At the r2SCAN+U+rVV10 shifted to the HSE06 gap level, TlCoCl₄ [P1̄] shows a calculated onset energy in excess of the band gap Eg of 0.03 eV, a photon energy at which the direct absorption coefficient reaches 10 μm⁻¹ of 2.03 eV, a direct contribution to the absorption coefficient at 589 nm of 16 per μm and a theoretical maximum power conversion efficiency of a 0.5 μm thick solar cell from direct absorption of 25.3 %. According to r2SCAN+rVV10, Rb₃UNp₂S₆ [C2/m] has a VB effective density of states at 300 K of 3.3e+20 per cm³, a splitting between the top valence band and the next same-spin band of 0.01 eV and a depth of the opposite-spin valence-band top below the VBM of 2.68 eV. At the r2SCAN with spin–orbit coupling level, ZnGa₂TeSe₃ [P1] shows a thermoelectric power of the undoped crystal at 900 K of -498 μV/K. According to r2SCAN+rVV10, Sc₈FeCu₂ [C2/m] has a net magnetization of 0.00 Bohr magnetons per atom. At the r2SCAN+rVV10 level, (C6H10N2)(ClO4)2 [P-1] shows an electron band mass of 4.60 m₀. At the MACE-MPA-0 (machine-learned potential) level, MnFeSn [Pnma] (-2.4% biaxial strain in the (001) plane) shows a V/N of 15.1 Å^3/atom. At the r2SCAN+rVV10 with HSE06 band edges level, NbP(001)/SrIn₂O₄(001) (remark: this method failed a lab check: a barrier's change between two metals on one substrate) shows a Schottky barrier to the conduction band of -0.0503 eV and a Schottky barrier to the valence band of 3.54 eV. According to r2SCAN+rVV10, M-fergusonite TbNbO₄ has a calculated density of 7.11 g/cm³ and a ΔE vs. competing phases of -121 meV atom⁻¹. Experimentally, BaSrTi2O6 (alloy, Pm-3m) has a band gap of 3.46 eV (film, optical absorption edge). According to hybrid DFT (HSE06), BaSrTi2O6 [P4/mmm] has a calculated VBM–CBM gap of 3.27 eV. At the DFT (PBEsol) level, the Au₃Ag₃In₂ (112̄0) surface [P3m1] (5.9 Å thick) shows a mean nearest-neighbour distance of 2.745 angstrom, a film thickness t from the outermost nuclear positions of 5.333 angstrom and a closest atom–atom distance of 2.621 angstrom. According to DFT (r2SCAN), Sc₂Ir₂Ga₃ [C2/m] (remark: metallic, and in good metals electrons carry most of the heat) has a K/G of 2.38, a longitudinal sound velocity vL of 4.66 km s⁻¹, a S-wave velocity VS of 2.42 km s⁻¹, an average sound velocity of 2.71 km s⁻¹, a Debye temperature TD of 314 K and a κL,min of 0.80 W/m-K. At the r2SCAN with spin–orbit coupling level, YS₂Br₂ [P1̄] shows a valence-band spin-splitting energy of 0.00 meV, a valence-band spin-splitting constant of 0.00 eV Å, a spin splitting of the conduction band of 0.00 meV and a conduction-band spin-splitting constant α of 0.00 eV Å.